Within DFT (r2SCAN), orthorhombic K₂Zn₂SbP (Pmm2, No. 25) is found to have a calculated energy gap of 0.63 eV.
Within DFT (r2SCAN), monoclinic MnFeP₂ (P2₁/m, No. 11) is found to have a calculated energy gap of 0.00 eV.
When AlPO4 (phase not stated) is measured, the optical gap is 8.1 eV. Within DFT-PBEsol, monoclinic AlPO₄ (C2, No. 5) is found to have a calculated energy gap of 5.63 eV.
Experiment gives unstrained CaO (Fm-3m) a band gap of 6.9 eV (direct, optical). Within GLLB-SC, CaO (uniaxial strain ε = +1.6% along [111]) is found to have a calculated energy gap of 7.26 eV.
trigonal Pt₂Al₃ (P-3m1, No. 164) was studied in DFT-PBE, where its calculated energy gap equals 0.00 eV.
CaIn4P4 (P-3m1) was studied in DFT (r2SCAN), where its calculated energy gap equals 0.86 eV.
Within hybrid DFT (HSE06), tetragonal KMn₂AsS (I4mm, No. 107) is found to have a calculated energy gap of 1.61 eV.
tetragonal SrAg₂ZrF₈ (I4/mmm, No. 139) was studied in DD-r2SCANH with spin-orbit coupling, where its calculated energy gap equals 7.07 eV.
Within hybrid DFT (HSE06), trigonal BaAlGeH (P3m1, No. 156) is found to have a calculated energy gap of 1.21 eV.
Within DFT (r2SCAN), SrNi3O6 (C2/m) is found to have a calculated energy gap of 0.63 eV.
orthorhombic Ta₂VSi₆ (C222, No. 21) was studied in DFT-PBEsol, where its calculated energy gap equals 0.00 eV.
Measurements on TiIrSb (F-43m) find an optical gap of 2.4 eV (diffuse reflectance). Within hybrid DFT (HSE06), half-Heusler TiIrSb is found to have a calculated energy gap of 1.74 eV.
Within hybrid DFT (HSE06), triclinic LaBe₂H₇ (P1, No. 1) is found to have a calculated energy gap of 3.90 eV.
cubic Be₂C (Fm-3m, No. 225) (+3% equibiaxial strain in (001), other strain components zero) was studied in GW (G₀W₀@PBE), where its calculated energy gap equals 1.51 eV.
Experiment gives Sc2O3 (cubic, Ia-3) a band gap of 6.0 eV. Within r2SCAN+D4, rhombohedral Sc₂O₃ (R-3c, No. 167) is found to have a calculated energy gap of 4.77 eV.
Within DFT-PBE, tetragonal Pb₂ZnSeTe₂ (I4mm, No. 107) (constrained to the Pb₂CdSeTe₂ lattice) is found to have a calculated energy gap of 0.00 eV.